Within r2SCAN + SOC, ZrSiTe4 (Cmc2_1, #36) is found to have a band gap E_g including spin-orbit coupling (r2SCAN) of 0.45 eV.

Within r2SCAN + SOC, Cu2ZrSe3 (P2_1/m, #11) is found to have a band gap E_g including spin-orbit coupling (r2SCAN) of 0.48 eV.

SrCdAsH (P6_3mc, #186) was studied in r2SCAN + SOC, where its band gap E_g including spin-orbit coupling (r2SCAN) equals 1.43 eV.

ZnWO4 (C2/c) was studied in r2SCAN + SOC, where its band gap E_g including spin-orbit coupling (r2SCAN) equals 3.52 eV.

BaAgBSe3 (C2/m, #12) was studied in r2SCAN + SOC, where its band gap E_g including spin-orbit coupling (r2SCAN) equals 1.33 eV.

Within r2SCAN + SOC, Na2BaOS (Cmcm, #63) is found to have a band gap E_g including spin-orbit coupling (r2SCAN) of 3.16 eV.

Within r2SCAN + SOC, RaSrPdF6 (Aea2) is found to have a band gap E_g including spin-orbit coupling (r2SCAN) of 2.07 eV.

SbAsSe3 (P2_1/m, #11) was studied in r2SCAN + SOC, where its band gap E_g including spin-orbit coupling (r2SCAN) equals 0.33 eV.

Within r2SCAN + SOC, Ca3Te2Se (Immm, #71) is found to have a band gap E_g including spin-orbit coupling (r2SCAN) of 1.73 eV.

Within r2SCAN + SOC, KNaBr2 (R-3m, #166) is found to have a band gap E_g including spin-orbit coupling (r2SCAN) of 4.88 eV.

Within r2SCAN + SOC, Cs2Cd2Se2S (C2/m, #12) is found to have a band gap E_g including spin-orbit coupling (r2SCAN) of 1.85 eV.

Zr2Ni2GaBi (I-42d, #122) was studied in r2SCAN + SOC, where its band gap E_g including spin-orbit coupling (r2SCAN) equals 0.62 eV.

Ba3AlP3 (Pnma, #62) was studied in r2SCAN + SOC, where its band gap E_g including spin-orbit coupling (r2SCAN) equals 0.79 eV.

KInSiSe2S (C2/m) was studied in r2SCAN + SOC, where its band gap E_g including spin-orbit coupling (r2SCAN) equals 1.68 eV.

C10H15Cl2N3Zn (P-1, #2) was studied in r2SCAN + SOC, where its band gap E_g including spin-orbit coupling (r2SCAN) equals 2.58 eV.

scandium sulfate (R-3c, #167) was studied in r2SCAN + SOC, where its band gap E_g including spin-orbit coupling (r2SCAN) equals 5.06 eV.

CsTl(SH)2 (I4/m) was studied in r2SCAN + SOC, where its band gap E_g including spin-orbit coupling (r2SCAN) equals 2.20 eV.

Within r2SCAN + SOC, MoSCl (F-43m) is found to have a band gap E_g including spin-orbit coupling (r2SCAN) of 1.05 eV.

Na2TlInSe4 (I-4, #82) was studied in r2SCAN + SOC, where its band gap E_g including spin-orbit coupling (r2SCAN) equals 1.37 eV.

Ba2Cd2O2SeS (P3m1, #156) was studied in r2SCAN + SOC, where its band gap E_g including spin-orbit coupling (r2SCAN) equals 1.99 eV.

Within r2SCAN + SOC, Cs2HfIBr5 (I4mm) is found to have a band gap E_g including spin-orbit coupling (r2SCAN) of 2.75 eV.

Within r2SCAN + SOC, Zn2(SeO4)(TeO3) (P2_1, #4) is found to have a band gap E_g including spin-orbit coupling (r2SCAN) of 4.04 eV.

C7H5N3S2 (P2_1/c, #14) was studied in r2SCAN + SOC, where its band gap E_g including spin-orbit coupling (r2SCAN) equals 2.13 eV.

LaTiTa3O11 (C2) was studied in r2SCAN + SOC, where its band gap E_g including spin-orbit coupling (r2SCAN) equals 3.32 eV.

scandium oxysulfide (P6_3/mmc, #194) was studied in r2SCAN + SOC, where its band gap E_g including spin-orbit coupling (r2SCAN) equals 2.33 eV.

C8H7N3O (P2_1/c, #14) was studied in r2SCAN + SOC, where its band gap E_g including spin-orbit coupling (r2SCAN) equals 3.45 eV.

Within r2SCAN + SOC, TlSe-type KInS2 is found to have a band gap E_g including spin-orbit coupling (r2SCAN) of 2.72 eV.

Within r2SCAN + SOC, C14H10FN3O (P-1) is found to have a band gap E_g including spin-orbit coupling (r2SCAN) of 1.85 eV.

KZnSb (P-6m2, #187) was studied in r2SCAN + SOC, where its band gap E_g including spin-orbit coupling (r2SCAN) equals 0.74 eV.

Within r2SCAN + SOC, CsLaGeS4 (P21/m) is found to have a band gap E_g including spin-orbit coupling (r2SCAN) of 2.71 eV. When CsLaGeS4 (P212121) is measured, the band gap is 3.6 eV.

Within r2SCAN + SOC, Sr2CaPbSe4 (P2/m) is found to have a band gap E_g including spin-orbit coupling (r2SCAN) of 2.23 eV.

BiAsSe3 (R3m, #160) was studied in r2SCAN + SOC, where its band gap E_g including spin-orbit coupling (r2SCAN) equals 0.32 eV.